Computed values

aluminum antimonate (I4₁md) by HSE06 => volume per atom 10.2 Å3/atom
InBiNa₂S₄ (P2/c) by r²SCAN => volume per atom 22.2 Å3/atom
B₂SeS (R3m) by rev-vdW-DF2 => volume per atom 14.9 Å3/atom
SnIrY (Pnma) by r²SCAN => volume per atom 21.2 Å3/atom
cubic lithium antimonide, +1.6% biaxial strain in the (001) plane by MS2 => volume per atom 17.5 Å3/atom [experiment: unstrained Li3Sb (Fm-3m): volume 17.75 Å³/atom (diffraction)]
Nb₄N₅ (I4/m) by r²SCAN => volume per atom 11.2 Å3/atom [experiment: volume 11.28 Å³/atom (diffraction)]
α-GeTe (R3m), at 4.5 GPa by r²SCAN => volume per atom 25.0 Å3/atom [experiment: GeTe (Fm-3m) at ambient pressure: volume 27.16 Å³/atom (diffraction)]
germanium dichloride (P4₁2₁2) by optB86b-vdW => volume per atom 27.6 Å3/atom
SnRb₄SeCl₄ (C2/m) by r2SCAN+rVV10 => volume per atom 33.9 Å3/atom
TiNF (Imma) by HSE06 => volume per atom 12.6 Å3/atom
gamma-titanium aluminide, at 6 GPa by PET-OMat-S (machine-learned potential) => volume per atom 15.4 Å3/atom
Si₂GeSn (P-4m2), +2% biaxial strain in the (001) plane by r²SCAN => volume per atom 24.8 Å3/atom
SnZn₄CsAs₂ (P-6m2) by r²SCAN => volume per atom 24.4 Å3/atom
PbSn₃O₈ (Immm) by PBE+D3 => volume per atom 13.2 Å3/atom
LiBiCr2O6 (Imm2) by r²SCAN => volume per atom 10.4 Å3/atom
U₂MnN₂ (I4/mmm) by r²SCAN => volume per atom 15.2 Å3/atom
calomel (mercurous chloride) by r2SCAN+D4 => volume per atom 27.5 Å3/atom [experiment: volume 27.35 Å³/atom (diffraction)]
β-LiAsSe₂ by rev-vdW-DF2 => volume per atom 21.6 Å3/atom [experiment: volume 21.74 Å³/atom (100 K, diffraction)]
Zn₂HgK₃Sb₃ (Cmcm) by r2SCAN+rVV10 => volume per atom 31.4 Å3/atom
ruthenium diselenide (P4₂/mnm) by GGA-PBEsol => volume per atom 19.8 Å3/atom [experiment: RuSe2 (Pa-3): volume 17.41 Å³/atom (diffraction)]
Pb₂Cs₂O₅ (C2/m) by r²SCAN => volume per atom 21.9 Å3/atom
TiNbRu2 (Fm-3m) by GGA-PBE => volume per atom 15.3 Å3/atom
L-antimony(III) oxyfluoride by r2SCAN+D4 => volume per atom 16.4 Å3/atom [experiment: volume 16.62 Å³/atom (diffraction)]
OsGd₂O₇ (P-1) by r²SCAN => volume per atom 15.0 Å3/atom